Computed values

Gd6IrO12 (R-3, rhombohedral); r²SCAN shifted to the HSE06 gap; refractive index at long wavelengths 2.26; electronic permittivity 5.11; refractive index at 589 nm 2.62; birefringence at long wavelengths 0.006; birefringence at 589 nm 0.229; onset of direct absorption at 1 per μm 2.12 eV
C10H14LiN5O3 (P-1, triclinic); r²SCAN+rVV10 shifted to the HSE06 gap; refractive index at long wavelengths 1.61; electronic permittivity 2.59; refractive index at 589 nm 1.63; birefringence at long wavelengths 0.228; birefringence at 589 nm 0.248; Abbe number 37
SrLa5F17 (P1); r²SCAN shifted to the HSE06 gap; refractive index at long wavelengths 1.58; electronic permittivity 2.49; refractive index at 589 nm 1.59; birefringence at long wavelengths 0.008; birefringence at 589 nm 0.008; Abbe number 93
3R-molybdenum(IV) telluride (R3m, rhombohedral); r²SCAN+rVV10 shifted to the HSE06 gap; refractive index at long wavelengths 3.87; electronic permittivity 15.0; refractive index at 589 nm 4.75; birefringence at long wavelengths 0.801; birefringence at 589 nm 0.954; onset of direct absorption at 1 per μm 1.48 eV [measured: MoTe2 (2H, P63/mmc): refractive index = 4.84 (at 1550 nm, in the basal plane, spectroscopic ellipsometry), electronic permittivity = 20.3 (in the basal plane, infrared reflectivity); MoTe2 (P63/mmc): size of the birefringence = 1.54 (roughly, negative, for light of 1,550 nm, by spectroscopic ellipsometry, on exfoliated multilayer flakes)]